| Crystal | Symmetry | System | Method | Remark | Result | experiment |
|---|---|---|---|---|---|---|
| Fr2Li3I2Br3 | C2/m | - | DD-PBE0 | - | calculated Eg^dir 6.286 eV | - |
| BaCr2(P2O7)2 | P-1 | - | r2SCAN+U | - | rms atomic displacement of barium per Cartesian direction at 298 K 0.106 Å; rms atomic displacement of chromium per Cartesian direction at 298 K 0.062 Å; rms atomic displacement of phosphorus per Cartesian direction at 298 K 0.065 Å; rms atomic displacement of oxygen per Cartesian direction at 298 K 0.086 Å | - |
| Bi2Sb2Te3Se3 | R3m | - | r2SCAN+rVV10 and r2SCAN | signs depend on the cell's orientation | piezoelectric polarisation per unit strain, e15 0.30 C m⁻²; piezoelectric polarisation per unit strain, e22 0.10 C m⁻²; piezoelectric polarisation per unit strain, e31 0.10 C m⁻²; piezoelectric polarisation per unit strain, e33 0.42 C m⁻² | - |
| SrMgSi | Pnma | (001) surface, top layer Sr, then Si, from the bulk band edges | r2SCAN | - | surface ionization potential 2.1 eV | - |
| PtGaGe | F-43m | at the lattice parameters of CoGaGe | LDA | - | calculated electronic band gap 0.0 eV | - |
| Ti3CuAl2N | Fd-3m | - | r2SCAN | metallic, and in good metals electrons carry most of the heat | bulk/shear modulus ratio 1.30; P-wave velocity VP 8.19 km s⁻¹; transverse sound velocity 5.05 km s⁻¹; vm 5.57 km s⁻¹; Debye temperature TD 701 K; κph,min 1.8 W/(m·K) | - |
| Pu | P2_1/m | - | OFR2 | doubtful | calculated electronic band gap 0.0 eV | Pu (γ, orthorhombic, Fddd): band gap = 0 eV (metallic, no gap) |
| P21212 Pd7Se4(100) on Pmc21 AlGaN2(100) [wurtzite (11-20)] | - | - | r2SCAN+rVV10 with HSE06 band edges | this method failed a lab check: a barrier's change between two metals on one substrate | n-type barrier height 2.37 eV; p-type barrier height 2.02 eV | - |
| Ba2UVO6 | R-3m | - | r2SCAN+U shifted to the HSE06 gap | - | optical absorption coefficient for vertical transitions at a wavelength of 589 nm 0.00 per μm; ideal solar cell efficiency η (thickness L = 0.5 μm, direct absorption) 5.0 % | - |
| MnP-type PtSi(011) with a Ru(0001) overlayer | - | - | r2SCAN+rVV10 | - | interfacial spacing d 1.77 Å | - |
| Rb2TeO2F4 | I4/m | - | PBEsol | without LO-TO splitting | highest Γ-point phonon frequency 804 cm⁻¹ | - |
| SrAuSn | Pnma | - | r2SCAN | - | lightness in the CIE L*a*b* color space 76; CIE a* -4; b* -1; chroma C* 4 | - |
| CaB6 | Pm-3m | - | HSE06 + SOC | - | ratio of electrical conductivity to relaxation time at 300 K without doping 0.0026 ×10¹⁸ per Ω m s; ratio of electrical conductivity to relaxation time at 600 K without doping 0.25 ×10¹⁸ per Ω m s; ratio of electrical conductivity to relaxation time at 900 K without doping 1.5 ×10¹⁸ per Ω m s | - |
| Os2O5 | C2/c | - | r2SCAN | - | magnetization M 0.0 μ_B/atom | - |
| Sr2MgMoO6 double perovskite | P2_1/c | temp. 600 K | r2SCAN | - | frequency ω at which the normalized cumulative κL of 100 nm grains reaches 50% 109 cm⁻¹; frequency ω at which the normalized cumulative κL of 100 nm grains reaches 90% 392 cm⁻¹ | - |
| Ce5Gd2O13 | R3m | - | r2SCAN | - | energy above the convex hull 38 meV/atom; cohesive energy (E_coh) 6.92 eV atom⁻¹; ρ 7.21 g/cm^3 | - |
| (SCl3)(AsF6) | P2_12_12_1 | - | r2SCAN+rVV10 | - | electric field gradient Vzz at As -0.85 ×10²¹ V/m²; electric field gradient asymmetry η at the arsenic nucleus 0.65; magnitude of the As quadrupole coupling constant 6.36 MHz; highest pure quadrupole resonance frequency of arsenic 3.39 MHz; electric field gradient Vzz at S -17.6 ×10²¹ V/m²; electric field gradient asymmetry η at the sulfur nucleus 0.05 | - |
| Mo5Cr11 | Pm | - | r2SCAN | - | mean atoms-in-molecules (AIM) charge on Mo -0.31 e; mean atoms-in-molecules (AIM) charge on Cr 0.14 e | - |
| NaInSe2 | I-42d | - | HSE06 | - | mean atomic volume 31 Å^3/atom | NaInSe2 (R-3m): volume = 23.79 Å³/atom (diffraction) |
| K2AlH4F | P4/mmm | - | r2SCAN | - | energy above the convex hull 38 meV/atom; cohesive energy (E_coh) 2.86 eV atom⁻¹; ρ 1.67 g/cm^3 | - |
| InAl2P2Sb | Cm | +2.4% axial strain in the [100] direction | PBEsol | - | energy difference ΔE with respect to the unstrained lattice 4.763 meV/atom; σ_uniaxial (tensile > 0) 2.598 GPa | - |
| amorphous Si65B35 oxynitride with 65% N | - | - | r2SCAN+rVV10 | a learned potential made the glass | longitudinal wave velocity 8.49 km s⁻¹; transverse sound speed cT 4.87 km s⁻¹ | - |
| Li2BeGeO4 | I-4 | - | r2SCAN | - | energy above the convex hull 18 meV/atom; cohesive energy (E_coh) 5.13 eV atom⁻¹; ρ 3.56 g/cm^3 | - |
| CaFeP2O7 | P-1 | - | r2SCAN+U | - | elastic stiffness C11 125 GPa; elastic stiffness C12 61.1 GPa; elastic stiffness C13 75.7 GPa; elastic stiffness C22 157 GPa; elastic stiffness C23 27.3 GPa; elastic stiffness C33 116 GPa | - |
| Fr2NaTlI6 | Fm-3m | - | r2SCAN+rVV10 | - | electric field gradient Vzz at Fr 0.00 ×10²¹ V/m²; electric field gradient Vzz at Na 0.00 ×10²¹ V/m²; electric field gradient Vzz at Tl 0.00 ×10²¹ V/m²; electric field gradient Vzz at I 44.2 ×10²¹ V/m²; electric field gradient asymmetry η at the iodine nucleus 0.00; magnitude of the I quadrupole coupling constant 736 MHz | - |
| Sr2Co2O5 | Ima2 | - | r2SCANh | - | K0 113 GPa | - |
| Cs2AgZn2F7 | I4/mmm | - | r2SCAN | - | heat of formation -2.5 eV atom⁻¹ | - |
| Ca2PdIn6 | P-3m1 | - | r2SCAN | - | per-atom electron population of the occupied Pd(4d) states 9.4; mean energy of the filled palladium 4d states measured from the Fermi level -3.18 eV; per-atom electron population of the occupied In(5s) states 1.2; mean energy of the filled indium 5s states measured from the Fermi level -5.41 eV; per-atom electron population of the occupied In(5p) states 2.2; mean energy of the filled indium 5p states measured from the Fermi level -2.84 eV | - |
| AlSiP3 | Pnma | vacancy on the Al sublattice, at the defect's most favorable μ limit | r2SCAN with HSE06 band edges | further charges may be stable | defect formation energy of the 0 charge state for EF at the valence band edge 3.15 eV; defect formation energy of the -1 charge state for EF at the valence band edge 3.17 eV; defect formation energy of the -2 charge state for EF at the valence band edge 3.46 eV; defect formation energy of the -3 charge state for EF at the valence band edge 4.05 eV | - |
| La6MgAg5 | Immm | - | r2SCAN | - | bare plasma frequency ωpl 3.55 eV; root-mean-square Fermi velocity 4.23 ×10⁵ m/s; electrical resistivity times electron MFP 17.6 ×10⁻¹⁶ Ω m²; ħω_p,min 3.28 eV; ħω_p (max) 3.85 eV; ρλ along the most favorable axis 14.8 ×10⁻¹⁶ Ω m² | - |
| Zn2MoO4 | C2/c | - | PBEsol | doubtful: the cell may not be fully relaxed | calculated electronic band gap 0.6 eV | - |
| cubic YNiBi(110)/cubic HfPdSn(110) stack | - | - | r2SCAN+rVV10 | - | work of separation 3.52 J m⁻²; shortest distance across the interface 2.56 Å; interface dipole potential step ΔV -0.846 eV | - |